Within DFT-r2SCAN, Cu10Ge3 [#176] is found to have a volume of 12.5 Å^3/atom.

Within vdW-DF2, Al4BP5 [#160] is found to have a volume of 19.8 Å^3/atom.

PtAgTlH6 [#149] was studied in DFT-r2SCAN, where its volume equals 12.9 Å^3/atom.

RuZn13 [#12] was studied in DFT-r2SCAN, where its volume equals 14.4 Å^3/atom.

Ti2Co7 [Fmmm] was studied in EAM (force field), where its volume equals 12.6 Å^3/atom.

Within MS-PBEl, V6CN2 [#162] is found to have a volume of 10.6 Å^3/atom.

Within r2SCAN+rVV10, C4H12Cl2FeO4 [P21/c] is found to have a volume of 9.5 Å^3/atom. When it is measured, the volume is 10.00 Å³/atom (100 K, diffraction).

Within mBEEF, Ca4Mg2Sb3As [Cm] is found to have a volume of 29.6 Å^3/atom.

Sc2SiSe [#63] was studied in DFT-r2SCAN, where its volume equals 19.2 Å^3/atom.

Within DFT-r2SCAN, K2Mg(H2P2O7)2·2H2O [#2] is found to have a volume of 11.5 Å^3/atom.

IrPtSi4 [I41/amd] was studied in DFT-r2SCAN, where its volume equals 15.6 Å^3/atom.

Within DFT-HSE06, AgCu5 [#123] (under uniaxial strain of +0.75% in the [110] direction) is found to have a volume of 13.0 Å^3/atom.

Within DFT-r2SCAN, Ca3Au3Al8 [#12] is found to have a volume of 19.4 Å^3/atom.

Mn2Rh5Cu [#139] (under 16 GPa) was studied in DFT-PBEsol (remark: not the ground state), where its volume equals 12.2 Å^3/atom.

Ti2VCN2 [#139] (NSP calculation) was studied in DFT-r2SCAN, where its volume equals 9.3 Å^3/atom.

Within MACE-MPA-0 (machine-learned potential), Co4HfNbSi4 [#65] (under uniaxial strain of +2.4% in the [100] direction) is found to have a volume of 13.1 Å^3/atom.

NbRuNiAl [#119] (under 2 GPa) was studied in DFT (LDA), where its volume equals 13.4 Å^3/atom.

AgGaCl3Br [P1] (-1% uniaxial strain along [100]) was studied in PET-OMAD-S (machine-learned potential), where its volume equals 29.5 Å^3/atom.

Ti2AsN [#160] was studied in DFT-r2SCAN, where its volume equals 12.8 Å^3/atom.

CrGa [#166] was studied in DFT-r2SCAN, where its volume equals 14.9 Å^3/atom. In experiments on it, the volume is 13.78 Å³/atom (diffraction).

Within DFT-HSE06, W3TaSi2C6 [#156] is found to have a volume of 12.1 Å^3/atom.

Within r2SCAN+U+rVV10, Mg2MnSnO6 [#193] is found to have a volume of 11.5 Å^3/atom.

TlAsSe2 [#14] was studied in DFT-HSE06 (remark: it relaxed far from the starting structure), where its volume equals 30.9 Å^3/atom. In the lab, it shows a volume of 27.29 Å³/atom (293 K, diffraction).

Within DFT-r2SCAN, La2Dy2Ge2O [#139] is found to have a volume of 24.8 Å^3/atom.

silver iodate (AgIO3) [#29] was studied in vdW-DF2, where its volume equals 17.5 Å^3/atom. When AgIO3 (Pca21) is measured, the volume is 15.94 Å³/atom (diffraction).

Cd2SiGePAs3 [#1] was studied in DFT-PBEsol, where its volume equals 23.6 Å^3/atom.

TaNb2Sb3 [#109] was studied in mBEEF, where its volume equals 20.4 Å^3/atom.

NdZnAl [#189] was studied in PET-OMat-S (machine-learned potential), where its volume equals 22.0 Å^3/atom.

Within optB88-vdW, Ba2VO4 [I4/mmm] is found to have a volume of 15.1 Å^3/atom.

Within DFT-PBEsol, copper germanide (Cu3Ge) [#139] is found to have a volume of 12.2 Å^3/atom.

Within DFT-r2SCAN, Ca2Au [#139] is found to have a volume of 29.5 Å^3/atom.

Within DFT-r2SCAN, YBiO3 [#15] is found to have a volume of 16.4 Å^3/atom.